{"compound": "V6PtGa", "space_group": "Amm2", "method": "r2SCAN", "resistivity times mean free path along worst axis [×10⁻¹⁶ Ω m²]": 18.0, "spin polarisation of current [%]": -1}
{"compound": "Sr2PdAg2", "space_group": "C2/m", "method": "r2SCAN", "volume [Å³ per atom]": 26.9}
{"compound": "TlCrIO6", "space_group": "C2", "system": "all spins aligned parallel", "method": "MGGAC", "largest spin moment on one atom [μB]": 2.055}
{"compound": "wurtsalt ZnZrN2", "system": "Zr_i defect", "method": "r2SCAN with HSE06 band edges", "remark": "further charges may be stable", "transition level above valence band (+4/+3) [eV]": 2.06, "transition level below conduction band (+4/+3) [eV]": 1.15}
{"compound": "PbAlOsO6", "space_group": "P312", "method": "r2SCAN", "sizes of spin moments (with spin-orbit coupling, Os) [μB]": 0.42}
{"compound": "Ag2HgTcF8", "space_group": "P2/m", "method": "r2SCAN", "distance to the next valence band of its spin [eV]": 0.11}
{"compound": "K2Ni(CO3)2·4H2O", "space_group": "P21/c", "method": "r2SCAN+U+rVV10", "formation energy [eV per atom]": -1.43}
{"compound": "Ag2BeSnSe4", "space_group": "I-42m", "method": "HSE06 with spin–orbit coupling", "undoped conductivity over relaxation time (600 K) [×10¹⁸ per Ω m s]": 0.0058, "undoped conductivity over relaxation time (900 K) [×10¹⁸ per Ω m s]": 0.10}
{"compound": "marcasite FeS2", "space_group": "Pnnm", "system": "at 4 GPa", "experiment": "FeS2 (Pnnm) at ambient pressure: volume = 13.61 Å³/atom (diffraction)", "method": "mBEEF", "volume [Å³ per atom]": 13.1}
{"compound": "DyMn6Sn6", "space_group": "P6/mmm", "system": "(0001) surface, ending in 2 Sn over Sn", "method": "r2SCAN", "work function [eV]": 4.61}
{"compound": "Ba2SrZr3O9", "space_group": "P3m1", "method": "r2SCAN", "remark": "doubtful: it includes the strain energy of another functional's geometry", "formation energy [eV per atom]": -3.58}
{"compound": "SrLaY3Ge3O13", "space_group": "P63", "system": "(0001) surface", "method": "r2SCAN", "surface energy [J/m²]": 0.81}